compound, space group, measured, method, remark, result
hexagonal ordered Rb0.5K0.5VH3, "P-6m2, No. 187", -, r²SCANh, -, maximum on-site magnetic moment 1.77 Bohr magnetons; saturation magnetisation μ_0M_s 0.00 T; ferromagnetic stabilization energy relative to the lowest competing magnetic order -279 meV per magnetic atom
hexagonal CsPdF3, "P6_3/mmc, No. 194", -, r²SCAN, the magnetic order is undecided, maximum on-site magnetic moment 1.38 Bohr magnetons; saturation magnetisation μ_0M_s 0.00 T; ferromagnetic stabilization energy relative to the lowest competing magnetic order -0.3 meV per magnetic atom
tetragonal ZnNiO2, "P4/mmm, No. 123", -, r²SCAN, -, maximum on-site magnetic moment 1.58 Bohr magnetons; saturation magnetisation μ_0M_s 0.00 T; ferromagnetic stabilization energy relative to the lowest competing magnetic order -172 meV per magnetic atom
monoclinic manganese(III) fluoride, "P2/c, No. 13", "MnF3 (monoclinic, C2/c): ordered moment = 4 μB (for Mn, neutron diffraction)", r²SCAN+U+rVV10, -, maximum on-site magnetic moment 4.16 Bohr magnetons; saturation magnetisation μ_0M_s 1.08 T; ferromagnetic stabilization energy relative to the lowest competing magnetic order 2.8 meV per magnetic atom
L21 MnFe2P, -, -, r²SCAN, -, maximum on-site magnetic moment 2.87 Bohr magnetons; saturation magnetisation μ_0M_s 0.00 T; magnitude of the spin polarization at the Fermi level 0.0 %; ferromagnetic stabilization energy relative to the lowest competing magnetic order -7 meV per magnetic atom
triclinic V2OF5, "P1, No. 1", -, r²SCAN+rVV10, the magnetic order is undecided, maximum on-site magnetic moment 1.34 Bohr magnetons; saturation magnetisation μ_0M_s 0.00 T; ferromagnetic stabilization energy relative to the lowest competing magnetic order -1 meV per magnetic atom
Sr2CoO3Cl, Pmmn, "Sr2CoO3Cl (P4/nmm): ordered moment = 2.82 μB (for Co, at 3 K, by neutron diffraction, on a powder)", r²SCAN, -, maximum on-site magnetic moment 2.69 Bohr magnetons; saturation magnetisation μ_0M_s 0.00 T
NpCu2Si2, I4/mmm, "ordered moment = 2 μB (ThCr2Si2 type, for Np)", r²SCAN, the magnetic order is undecided, maximum on-site magnetic moment 3.59 Bohr magnetons; saturation magnetisation μ_0M_s 0.00 T; magnitude of the spin polarization at the Fermi level 0.0 %; ferromagnetic stabilization energy relative to the lowest competing magnetic order -2 meV per magnetic atom
tetragonal LiCrTcO4, "P4_122, No. 91", -, r²SCAN+U, -, maximum on-site magnetic moment 2.42 Bohr magnetons; saturation magnetisation μ_0M_s 0.00 T; ferromagnetic stabilization energy relative to the lowest competing magnetic order -75.3 meV per magnetic atom
tetragonal Nb2Al, "I4/mmm, No. 139", -, r²SCAN, -, maximum on-site magnetic moment 0.24 Bohr magnetons; saturation magnetisation μ_0M_s 0.16 T; magnitude of the spin polarization at the Fermi level 22 %; ferromagnetic stabilization energy relative to the lowest competing magnetic order 12 meV per magnetic atom
triclinic Ni4TeO8, "P-1, No. 2", -, r²SCAN+U, the magnetic order is undecided, maximum on-site magnetic moment 1.69 Bohr magnetons; saturation magnetisation μ_0M_s 0.16 T; ferromagnetic stabilization energy relative to the lowest competing magnetic order -39 meV per magnetic atom
florenskyite (TiFeP), -, -, r²SCAN+rVV10, -, maximum on-site magnetic moment 0.99 Bohr magnetons; saturation magnetisation μ_0M_s 0.00 T; magnitude of the spin polarization at the Fermi level 0.0 %; ferromagnetic stabilization energy relative to the lowest competing magnetic order -13 meV per magnetic atom
monoclinic PbU2O4Cl4, "C2/m, No. 12", -, r²SCAN+rVV10, -, maximum on-site magnetic moment 0.88 Bohr magnetons; saturation magnetisation μ_0M_s 0.00 T; ferromagnetic stabilization energy relative to the lowest competing magnetic order -13 meV per magnetic atom
orthorhombic terbium manganite, -, -, r²SCAN, 4f moments left out, maximum on-site magnetic moment 3.24 Bohr magnetons; saturation magnetisation μ_0M_s 0.00 T; ferromagnetic stabilization energy relative to the lowest competing magnetic order -6 meV per magnetic atom
monoclinic TlCuFeS2, "Cc, No. 9", -, r²SCAN, -, maximum on-site magnetic moment 3.07 Bohr magnetons; saturation magnetisation μ_0M_s 0.00 T; ferromagnetic stabilization energy relative to the lowest competing magnetic order -114 meV per magnetic atom
trigonal Ag2CrO2, "P-3m1, No. 164", -, r²SCAN, -, maximum on-site magnetic moment 2.31 Bohr magnetons; saturation magnetisation μ_0M_s 0.50 T; magnitude of the spin polarization at the Fermi level 84 %; ferromagnetic stabilization energy relative to the lowest competing magnetic order 12 meV per magnetic atom
VFe, Cmmm, "VFe (Pm-3m): ordered moment = 0.9 μB (for Fe, ordered alloy, sublattice average, slight atomic disorder, neutron diffraction); VFe (Pm-3m): saturation moment per atom = 0.41 μB (saturation magnetisation)", r²SCAN, -, maximum on-site magnetic moment 2.32 Bohr magnetons; saturation magnetisation μ_0M_s 0.68 T; magnitude of the spin polarization at the Fermi level 37 %; ferromagnetic stabilization energy relative to the lowest competing magnetic order 4 meV per magnetic atom
rhombohedral GdH2Br, "R-3m, No. 166", -, r²SCAN+rVV10, -, maximum on-site magnetic moment 6.84 Bohr magnetons; saturation magnetisation μ_0M_s 0.00 T; ferromagnetic stabilization energy relative to the lowest competing magnetic order -4 meV per magnetic atom
monoclinic sodium ferrite, "C2/c, No. 15", "NaFeO2 (R-3m): saturation moment per atom = 1.25 μB (in a saturating field, pulsed-field magnetization to 25 T); NaFeO2 (β, Pna21): ordered moment = 4.2 μB (for Fe, 290 K)", r²SCAN+U, -, maximum on-site magnetic moment 3.88 Bohr magnetons; saturation magnetisation μ_0M_s 0.00 T; ferromagnetic stabilization energy relative to the lowest competing magnetic order -131.6 meV per magnetic atom
monoclinic NaYNiRuO6, "Pc, No. 7", -, r²SCAN+U, -, maximum on-site magnetic moment 1.63 Bohr magnetons; saturation magnetisation μ_0M_s 0.00 T; ferromagnetic stabilization energy relative to the lowest competing magnetic order -34 meV per magnetic atom
WMoF6, P4/mmm, -, HSE, -, maximum on-site magnetic moment 1.70 Bohr magnetons; saturation magnetisation μ_0M_s 0.00 T; ferromagnetic stabilization energy relative to the lowest competing magnetic order -162 meV per magnetic atom
triclinic silver(II) hexafluoroantimonate, "P-1, No. 2", -, r²SCAN+rVV10, the magnetic order is undecided, maximum on-site magnetic moment 0.62 Bohr magnetons; saturation magnetisation μ_0M_s 0.00 T; ferromagnetic stabilization energy relative to the lowest competing magnetic order 0.0 meV per magnetic atom
tetragonal GdZnI5, "P4/n, No. 85", -, r²SCAN, -, maximum on-site magnetic moment 7.00 Bohr magnetons; saturation magnetisation μ_0M_s 0.00 T; ferromagnetic stabilization energy relative to the lowest competing magnetic order -1 meV per magnetic atom
monoclinic Rb2CoMnS4, "C2, No. 5", -, r²SCAN, -, maximum on-site magnetic moment 3.14 Bohr magnetons; saturation magnetisation μ_0M_s 0.00 T; ferromagnetic stabilization energy relative to the lowest competing magnetic order -261 meV per magnetic atom